When trigonal Eu6ClF13 (P3) is calculated with PET-OMat, by thermodynamic integration, the melting temperature from a universal interatomic potential is 735 K, the uMLIP-predicted latent heat of melting is 98 kJ/mol and the relative volume change upon melting from a universal machine-learning interatomic potential is 1.1 %. We ran r²SCAN+U on cubic Cu3ZnCo4O12 (Im-3) and found that its DOS at EF is 0.34 per eV per atom, its band value of the electronic specific heat coefficient is 16.0 mJ/(mol K²) and its mass density is 6.50 g/cc. We ran r²SCAN+rVV10 on AlCl4 (C2/m) and found that its constant-volume heat capacity at 50 K is 36.0 J/(mol K), its constant-volume heat capacity at 100 K is 67.0 J/(mol K), its constant-volume heat capacity at 200 K is 99.5 J/(mol K), its constant-volume heat capacity at 298 K is 111.5 J/(mol K), its constant-volume heat capacity at 600 K is 121.0 J/(mol K) and its constant-volume heat capacity at 1000 K is 123.5 J/(mol K). We ran r²SCAN+rVV10 on orthorhombic BaYbCdSbP (Cmc21) and found that its ΔE_hull is 44 meV per atom, its cohesive energy of the solid is 3.51 eV atom⁻¹, its DOS at EF is 0.18 per eV per atom, its band value of the electronic specific heat coefficient is 2.15 mJ/(mol K²), its mass density is 6.61 g/cc and its ΔEf with SOC is -1.078 eV atom⁻¹. When orthorhombic Sc5RhPd2 (Pbam) is calculated with DFT-r2SCAN, the ΔE_hull is 38 meV per atom, the cohesive energy of the solid is 4.95 eV atom⁻¹, the DOS at EF is 0.65 per eV per atom, the band value of the electronic specific heat coefficient is 12.32 mJ/(mol K²) and the mass density is 5.79 g/cc. When La2Ru2Al3 (C2/m) is calculated with DFT-r2SCAN, the ΔE_hull is 29 meV per atom, the cohesive energy of the solid is 5.03 eV atom⁻¹, the DOS at EF is 0.55 per eV per atom, the band value of the electronic specific heat coefficient is 9.03 mJ/(mol K²) and the mass density is 6.40 g/cc. When a-La0.61Y0.39O1.5 is calculated with r²SCAN+rVV10 (remark: a learned potential made the glass), the vibrational contribution to the entropy at 300 K is 3.04 k_B per atom and the zero-point vibrational energy is 50.9 meV per atom. When cubic ScRhCu4 (F-43m) is calculated with DFT-r2SCAN, the ΔE_hull is 74 meV per atom, the cohesive energy of the solid is 4.46 eV atom⁻¹, the DOS at EF is 0.61 per eV per atom, the band value of the electronic specific heat coefficient is 8.64 mJ/(mol K²) and the mass density is 8.43 g/cc. We ran r²SCAN+rVV10 on a-Ge0.46S0.54 (remark: a learned potential made the glass) and found that its vibrational contribution to the entropy at 300 K is 3.88 k_B per atom and its zero-point vibrational energy is 37.8 meV per atom. When alpha-CoSO4 is calculated with r²SCAN+U, the constant-volume heat capacity at 50 K is 13.8 J/(mol K), the constant-volume heat capacity at 100 K is 41.4 J/(mol K), the constant-volume heat capacity at 200 K is 76.2 J/(mol K), the constant-volume heat capacity at 298 K is 97.2 J/(mol K), the constant-volume heat capacity at 600 K is 128.4 J/(mol K) and the constant-volume heat capacity at 1000 K is 141.0 J/(mol K). Experimentally, it has a heat capacity of 103 J/(mol K) (298.15 K, low-temperature calorimetry by Weller). When orthorhombic PdO2F (C2221) (on the lattice of NiO2F) is calculated with PBEsol+DMFT, the Sommerfeld parameter γ is 12.212 mJ/(mol K²). We ran DFT-r2SCAN on orthorhombic BiIn2IrO8 (Cmmm) and found that its vibrational entropy S_vib at T = 50 K is 18 J/(mol K), its vibrational entropy S_vib at T = 100 K is 65 J/(mol K), its vibrational entropy S_vib at T = 200 K is 163 J/(mol K), its vibrational entropy S_vib at T = 298 K is 246 J/(mol K), its vibrational entropy S_vib at T = 600 K is 426 J/(mol K) and its vibrational entropy S_vib at T = 1000 K is 572 J/(mol K).